DFT results

[DFT-r2SCAN] NiSmSi3 (space group Cmmm) (remark: 4f levels left out): calculated band gap = 0.00 eV
[DFT-r2SCAN] In4Ca (space group Imma): states at the Fermi level = 0.44 per eV per atom
[DFT-r2SCAN] ScNi4Sn (space group F-43m): colour CIELAB (L*) = 80, colour CIELAB (a*) = -4, colour CIELAB (b*) = 3, colour CIELAB (C*) = 5
[r2SCAN+U] SnNiLa2O6 (space group P2_1/c): energy above hull = 4 meV/atom, density = 7.07 g/cm³, formation energy with spin-orbit coupling = -2.783 eV/atom
[r2SCAN+rVV10] non-crystalline Ge9Te71S20 (at.%) (remark: a learned potential made the glass; the alloy has partly unmixed; its conductivities tend to be high): Cahill-Pohl minimum thermal conductivity at 300 K = 0.25 W/(m K), Cahill-Pohl minimum thermal conductivity at high temperature = 0.25 W/(m K), longitudinal speed of sound = 2.23 km/s, transverse speed of sound = 1.23 km/s
[DFT-r2SCAN] CsIOF4 (space group Pnma): quadrupole coupling size (I) = 1443 MHz, highest NQR line (I) = 433 MHz, field gradient Vzz (O) = 16.3 ×10²¹ V/m², field gradient's asymmetry (O) = 0.01, quadrupole coupling size (O) = 10.1 MHz, highest NQR line (O) = 3.03 MHz
[DFT-HSE06] non-crystalline O45.45Hf18.18Si18.18N18.18, carbon substitutional on oxygen (remark: this method failed its lab check in oxides; a learned potential made the glass): standard deviation over sites of the transition level above valence band (+2/+1) = 0.38 eV, standard deviation over sites of the transition level above valence band (+1/0) = 0.26 eV, standard deviation over sites of the transition level above valence band (0/-1) = 0.38 eV, standard deviation over sites of the transition level above valence band (-1/-2) = 0.24 eV, standard deviation over sites of the transition level above valence band (+2/0) = 0.28 eV, standard deviation over sites of the transition level above valence band (+1/-1) = 0.23 eV
[DFT-HSE06] HgPbSSe (space group P3m1), antimony substitutional on lead, with 11.1% antimony: calculated widest gap near the Fermi level = 1.213 eV, calculated gap between filled and empty levels = 0.000 eV
[DFT-r2SCAN] ScAgF4 (space group Cmmm): hole mass (along a) = 1.4 m_e, hole mass (along c) = 9.2 m_e
[r2SCAN+U] Mn2CaSi4O12 (space group P1): distance to the next valence band of its spin = 0.05 eV
[LAK] IrFeHf2 (space group Fm-3m): magnetic moment = 0.24 μB/atom
[r2SCAN+rVV10 with HSE06 band edges] R-3m AgScO2(0001)/P6_3mc ZnO(0001)A: valence offset (film less substrate) = 0.240 eV, conduction offset (film less substrate) = 1.24 eV
[DFT-r2SCAN] LiSrGaN2 (space group C2/m), at 600 K: lattice thermal conductivity within one 100 nm grain (a) = 1.5 W/(m K), lattice thermal conductivity within one 100 nm grain (b) = 1.3 W/(m K), lattice thermal conductivity within one 100 nm grain (c) = 1.4 W/(m K)
[DFT-r2SCAN] SnPb4Se3Te2 (space group R3m): lattice constant a = 4.447 Å, lattice constant c = 54.45 Å, density = 7.689 g/cm³, mean distance to the nearest neighbour = 3.123 Å
[DFT-r2SCAN] Cu4Y3Ge2Si2 (space group Immm): shear modulus = 79.3 GPa, Young's modulus = 192 GPa, Poisson ratio = 0.21, density = 6.39 g/cm³, hydrostatic bulk modulus = 111 GPa, universal anisotropy index = 0.09
[r2SCAN+U] Ni2CuF6 (space group C2/m): energy above hull = 75 meV/atom, density = 4.81 g/cm³
[r2SCAN+rVV10] I4_1/amd YSi2(001) grown on P-3m1 CaMg2Bi2(0001): shortest distance across = 2.60 Å, interface dipole = 0.791 eV
[DFT-r2SCAN] Sn4Ni3 (space group C2/m), neutral vacancy on the nickel sublattice, Wyckoff position 4i (0.22, 0, 0.34), Ni-rich limit: formation energy = 0.76 eV
[DFT-r2SCAN] ScAsS (space group P4/nmm): density = 4.62 g/cm³
[DFT-PBEsol] ZrCo2P2 (space group P-3m1), +3% uniaxial strain along [11-20], other dimensions held: lowest optical phonon at the zone centre (negative if imaginary) = 160.4 cm⁻¹
[DFT-r2SCAN] ZrRu2Sn (space group Fm-3m): bulk modulus = 209 GPa
[DFT-r2SCAN] Ga2Ca5As4 (space group Cmce): density of states within about 0.4 eV of the Fermi level = 0.119 states/eV per atom
[DFT-r2SCAN] Pt2Re2Ta5(001) (space group I4/mmm): work function = 5.19 eV
[DFT-r2SCAN] Mn3N2 (space group I4/mmm), (001) plane strained biaxially by -1% (remark: not the ground state): density of states within about 0.2 eV of the Fermi level = 0.602 states/eV per atom, spin polarisation near the Fermi level = 8.37 %, largest spin moment on one atom = 3.124 μB [experimental value: unstrained Mn3N2 (I4/mmm): ordered moment = 3.4 μB (for Mn, 11 K, neutron powder diffraction)]
[r2SCAN+rVV10] Sc(0001) deposited on CoSi2(111): spacing = 1.70 Å
[DFT-r2SCAN] NiCo2Ti(212) (space group P4/mmm): surface energy = 2.72 J/m2
[DFT-r2SCAN] Mg0.25Mn0.75CuSb (space group F-43m), random alloy: volume = 19.0 Å³/atom
[DFT-r2SCAN] Na2SO3 (space group P-3): electron mass (in the ab plane) = 1.6 m_e, electron mass (along c) = 1.3 m_e
[DFT-r2SCAN] ZnAuRhMg (space group Pmmm): unscreened plasma energy of free electrons = 5.20 eV, least unscreened plasma energy over polarisations = 4.18 eV, plasmonic quality −ε1/ε2 at 633 nm = 0.16, sunlight absorbed by an opaque piece = 40 %, daylight through a 10 nm film = 29 %, width of hyperbolic range = 0.00 eV
[DFT-HSE06] paraelectric hexagonal MnYO3: calculated least direct gap = 2.57 eV [experimental value: MnYO3 (P63cm): optical gap = 1.35 eV (powder, absorption edge)]
[DFT-r2SCAN] ordered In0.5Ga2.5N2 (space group R-3m): density = 6.19 g/cm³, energy above competing phases = 249 meV/atom, cohesive energy = 3.85 eV/atom, states at Fermi level = 0.48 per eV per atom
[r2SCAN+SOC] VMgCs2F6 (space group Fm-3m): spin magnetisation = 0.23 T